First-principles data

Crystal	Symmetry	Case	experiment	Theory	Remark	Result
ordered CaAg2Ga0.5Al1.5	P-4m2	-	-	r²SCAN	-	Ag–Al nearest-neighbor distance 2.54 Å; Ag–Ga nearest-neighbor distance 2.64 Å; Ca–Ag nearest-neighbor distance 3.29 Å
BaPbMnZn2As2O2	I4mm	-	-	r²SCAN	-	atomic volume 18.7 Å^3/atom
Ba2InAlSe5	Cmc21	-	-	r²SCAN + spin-orbit coupling	-	spin-orbit-induced spin splitting in the valence band 0.00 meV; linear spin-splitting coefficient for holes 0.16 eV Å; magnitude of the conduction-band spin splitting 0.00 meV; spin-splitting parameter α of the conduction band 0.08 eV Å
BaCe2Ir5	R-3m	(0001) surface	-	r²SCAN	-	γ_surf 0.15 J m-2
SrPb2SnCl8	Pmmm	-	-	r²SCAN+rVV10 shifted to the HSE06 gap	-	absorption threshold for vertical transitions at α = 1 μm⁻¹ 4.66 eV; computed offset of the absorption onset above the band gap 0.73 eV; absorption threshold for vertical transitions at α = 10 μm⁻¹ 4.79 eV; absorption coefficient at 589 nm from direct transitions 0.00 per μm; limiting efficiency of a 0.5-micrometre-thick solar cell based on the direct absorption spectrum 0.0 %
Na3Ce2AcTe6	C2/m	-	-	r²SCAN+rVV10	-	E above hull 2 meV atom⁻¹; cohesive energy 4.17 eV/atom; ρ 5.39 g cm⁻³; DFT+SOC formation energy -1.587 eV/atom
C8H10N14O4	P-1	(001) plane strained biaxially by -2%	-	r²SCAN+D4	-	harmonic mean of the directional hole effective masses 1.663 m_0
C14H38N4NiO10	P-1	-	-	r²SCAN+rVV10	-	H–O nearest-neighbor distance 0.98 Å; N–H nearest-neighbor distance 1.02 Å; H–C nearest-neighbor distance 1.09 Å; C–O nearest-neighbor distance 1.26 Å; N–Ni nearest-neighbor distance 2.06 Å
TbRhO3	Pnma	T = 300 K	-	r²SCAN	-	phonon frequency below which 50% of the heat is carried for a grain size of 100 nm 91 cm⁻¹; phonon frequency below which 90% of the heat is carried for a grain size of 100 nm 345 cm⁻¹
Ag3Hg	Amm2	-	-	r²SCAN	-	atomic volume 18.3 Å^3/atom
a-Al2O3-HfO2-SiO2 (28.7 mol% SiO2 and 25 mol% Al2O3, balance HfO2)	-	-	-	r²SCAN+rVV10	a learned potential made the glass	mass density 5.572 g cm⁻³; Young's modulus (Y) 121.253 GPa; mean cationic coordination number ⟨CN⟩ 5.019; average nearest-neighbor bond length 1.915 Å; formation energy -3.330 eV/atom
Ba2Cu3P4(1 1 0) surface	Ibam	P-terminated, with Ba beneath	-	r²SCAN	-	mean in-plane tensile surface stress 0.1 N/m
Ca2In2S5	P-3m1	-	-	LDA	-	harmonic mean of the directional hole effective masses 0.599 m_0
C8H5Cl2NO	P21/c	-	-	r²SCAN+rVV10 shifted to the HSE06 gap	-	absorption threshold for vertical transitions at α = 1 μm⁻¹ 3.58 eV; computed offset of the absorption onset above the band gap 0.14 eV; absorption threshold for vertical transitions at α = 10 μm⁻¹ 4.58 eV; absorption coefficient at 589 nm from direct transitions 0.00 per μm; limiting efficiency of a 0.5-micrometre-thick solar cell based on the direct absorption spectrum 0.9 %
CmTaO4	P2/c	-	-	r²SCAN shifted to the HSE06 gap	-	refractive index at 589 nm at 13° to the c axis 2.06; refractive index n along [010] at λ = 589 nm 2.09; 589 nm refractive index along an indicatrix axis inclined at 20° to a 2.19
CsKCaH4	I4mm	-	-	RPA@r²SCAN	doubtful: it includes the strain energy of another functional's geometry	formation energy per atom -0.43 eV/atom
Mg2Co5B4	Fmmm	-	-	r²SCAN	-	real relative permittivity (n² − k²) at 633 nm 0.99; ε″(633 nm) 18
chalcopyrite AgAlS2	I-42d	-	volume 20.80 Å³/atom (diffraction)	vdW-DF3-opt2	-	atomic volume 21.1 Å^3/atom
ordered W0.5Mo0.5Ge0.5Si1.5	Amm2	-	-	PBEsol	-	N(E) within ~0.2 eV of EF 0.104 states/eV per atom; Voigt–Reuss–Hill shear modulus 184.0 GPa; VRH-averaged elastic modulus E 429.7 GPa; intraband plasma frequency ωp (isotropic average) 2.530 eV; orientation-averaged ρλ product 50.20 10⁻¹⁶ Ω m²; Poisson's ratio (Hill) 0.168
BiMn(AsO4)2	I-4m2	-	-	r²SCAN+U	-	atomic volume 12.7 Å^3/atom
Rb3SmTm2Te6	C2/m	-	-	r²SCAN+rVV10	-	Tm–Te nearest-neighbor distance 3.06 Å; Sm–Te nearest-neighbor distance 3.14 Å; Rb–Te nearest-neighbor distance 3.57 Å
Be2Zn3S4Se	I-4m2	-	-	r²SCAN	-	atomic volume 18.0 Å^3/atom
GaCrF6	R-3	-	-	r²SCAN+U	-	bulk elastic modulus 43 GPa
Hf2PtN	Cmcm	-	-	r²SCAN	-	ε″ (interband, 0.5 eV) 66; ε″ (interband, 0.75 eV) 40; ε″ (interband, 1 eV) 24; ε″ (interband, 1.25 eV) 20; ε″ (interband, 1.5 eV) 15; ε″ (interband, 2 eV) 16